Calculated properties

Calculations on Co(SCN)2 (space group C2/m) with r2SCAN+rVV10 yield a maximum sphere-projected spin moment of 2.38 Bohr magnetons. When it is measured, the ordered moment is 3.018 μB (for Co, 1.5 K, powder neutron diffraction). Calculations on NaCuF3 (space group P2_1/c) with r2SCAN+U yield a maximum sphere-projected spin moment of 0.80 Bohr magnetons, an average spin splitting within 1 eV below the valence band maximum of 0.005 eV, an average spin splitting in the lowest 1 eV of unoccupied states of 0.003 eV and an energy of the lowest competing magnetic order relative to the lowest altermagnetic order of 1.2 meV per magnetic atom. Calculations on CaV2O4 (space group C2221) with r2SCAN+U yield a maximum sphere-projected spin moment of 1.47 Bohr magnetons and an energy of the lowest competing magnetic order relative to the lowest altermagnetic order of -26 meV per magnetic atom. Experiment gives CaV2O4 (monoclinic distorted CaFe2O4-type, P21/c) an ordered moment of 1.01 μB (single crystal, for V, 6 K, single-crystal neutron diffraction). Calculations on Ba3CuSb2O9 (space group Cc) with r2SCAN+U yield a maximum sphere-projected spin moment of 0.69 Bohr magnetons and an energy of the lowest competing magnetic order relative to the lowest altermagnetic order of -4.9 meV per magnetic atom. Calculations on VFeGaC (space group P-3m1) with DFT (r2SCAN) yield a maximum sphere-projected spin moment of 1.90 Bohr magnetons. Calculations on CeMg12 (space group I4/mmm) with DFT (r2SCAN) yield a maximum sphere-projected spin moment of 1.14 Bohr magnetons. With DFT (r2SCAN), we obtain for CePtAl4Ge2 (space group R-3m) a maximum sphere-projected spin moment of 1.01 Bohr magnetons. Calculations on Hf2Ta5Fe6 (space group R-3m) with DFT (r2SCAN) yield a maximum sphere-projected spin moment of 2.25 Bohr magnetons. Calculations on Co2N (space group Cmmm) with DFT (r2SCAN) yield a maximum sphere-projected spin moment of 1.63 Bohr magnetons and an energy of the lowest competing magnetic order relative to the lowest altermagnetic order of -111 meV per magnetic atom. Calculations on AgRhTeO6 (space group P-31c) with DFT (r2SCAN) yield a maximum sphere-projected spin moment of 0.49 Bohr magnetons. Calculations on RbAgPaSe3 (space group Cmcm) with r2SCAN+rVV10 yield a maximum sphere-projected spin moment of 1.00 Bohr magnetons. Calculations on MnCu5Au6 (space group P2/m) with DFT (r2SCAN) yield a maximum sphere-projected spin moment of 4.18 Bohr magnetons. Calculations on Ba3Hf2MoO9 (space group C2/m) with r2SCAN+U yield a maximum sphere-projected spin moment of 1.09 Bohr magnetons. With DFT (r2SCAN), we obtain for LaCoNi (space group P-6m2) a maximum sphere-projected spin moment of 1.51 Bohr magnetons. Calculations on Ba3CaLa2Cu6O13 (space group Cm) with r2SCAN+U yield a maximum sphere-projected spin moment of 0.60 Bohr magnetons, an average spin splitting within 1 eV below the valence band maximum of 0.024 eV, an average spin splitting in the lowest 1 eV of unoccupied states of 0.026 eV and an energy of the lowest competing magnetic order relative to the lowest altermagnetic order of 0.4 meV per magnetic atom. With DFT (r2SCAN), we obtain for TiV2Pd (space group P42/mmc) a maximum sphere-projected spin moment of 1.00 Bohr magnetons. With r2SCAN+U, we obtain for NaBaCr2F9 (space group P2_1/c) a maximum sphere-projected spin moment of 2.37 Bohr magnetons and an energy of the lowest competing magnetic order relative to the lowest altermagnetic order of -1.0 meV per magnetic atom. With r2SCAN+rVV10, we obtain for CoTaTe3 (space group P2_1/m) a maximum sphere-projected spin moment of 1.60 Bohr magnetons. With r2SCAN+U, we obtain for KVOF3 (space group C2/m) a maximum sphere-projected spin moment of 0.73 Bohr magnetons, an average spin splitting within 1 eV below the valence band maximum of 0.002 eV, an average spin splitting in the lowest 1 eV of unoccupied states of 0.005 eV and an energy of the lowest competing magnetic order relative to the lowest altermagnetic order of 0.0 meV per magnetic atom. Calculations on Ba6GaSi2 (space group Immm) with DFT (r2SCAN) yield a maximum sphere-projected spin moment of 0.37 Bohr magnetons. Calculations on LaCrC (space group P4/nmm) with r2SCAN+rVV10 yield a maximum sphere-projected spin moment of 1.32 Bohr magnetons. With DFT (r2SCAN), we obtain for CoRu4Ga5 (space group P4/mmm) a maximum sphere-projected spin moment of 0.88 Bohr magnetons. Calculations on LiFe(SeO3)2 (space group I-42d) with r2SCAN+U yield a maximum sphere-projected spin moment of 4.02 Bohr magnetons, an average spin splitting within 1 eV below the valence band maximum of 0.014 eV, an average spin splitting in the lowest 1 eV of unoccupied states of 0.003 eV and an energy of the lowest competing magnetic order relative to the lowest altermagnetic order of 3.1 meV per magnetic atom. With DFT (r2SCAN), we obtain for Ce3Cu3Sb4 (space group I-43d) a maximum sphere-projected spin moment of 1.00 Bohr magnetons and an energy of the lowest competing magnetic order relative to the lowest altermagnetic order of -2.5 meV per magnetic atom. Calculations on NaTl2UI8 (space group P2/m) with r2SCAN+U yield a maximum sphere-projected spin moment of 1.67 Bohr magnetons. Calculations on Gd6TeO12 (space group R-3) with DFT (r2SCAN) yield a maximum sphere-projected spin moment of 6.83 Bohr magnetons. With DFT (r2SCAN), we obtain for Rh2NiSi (space group Fm-3m) a maximum sphere-projected spin moment of 0.94 Bohr magnetons. With r2SCAN+U+rVV10, we obtain for Cs3Fe2Cl9 (space group P6_3/mmc) a maximum sphere-projected spin moment of 4.01 Bohr magnetons and an energy of the lowest competing magnetic order relative to the lowest altermagnetic order of -9.2 meV per magnetic atom. Measurements on it find an ordered moment of 4.23 μB (for Fe, at 1.6 K, by neutron diffraction, on a powder). Calculations on LiRuCl2F4 (space group P-42_1m) with r2SCAN+rVV10 yield a maximum sphere-projected spin moment of 1.47 Bohr magnetons and an energy of the lowest competing magnetic order relative to the lowest altermagnetic order of -39 meV per magnetic atom. Calculations on AgNpSbS4 (space group Imma) with r2SCAN+rVV10 yield a maximum sphere-projected spin moment of 2.96 Bohr magnetons. With r2SCAN+U, we obtain for KNiIrF6 (space group Imma) a maximum sphere-projected spin moment of 1.73 Bohr magnetons, an average spin splitting within 1 eV below the valence band maximum of 0.014 eV, an average spin splitting in the lowest 1 eV of unoccupied states of 0.032 eV and an energy of the lowest competing magnetic order relative to the lowest altermagnetic order of 0.5 meV per magnetic atom. With DFT (r2SCAN), we obtain for GdReB4 (space group Pbam) a maximum sphere-projected spin moment of 6.94 Bohr magnetons and an energy of the lowest competing magnetic order relative to the lowest altermagnetic order of -2.5 meV per magnetic atom.